Formula  System  Functional  Computed smallest direct gap [eV]  expt.
tetragonal GeO2  at 6 GPa  HSE06@PBE  3.741  GeO2 (rutile, P42/mnm) at ambient pressure: band gap 4.68 eV (10 K, optical absorption)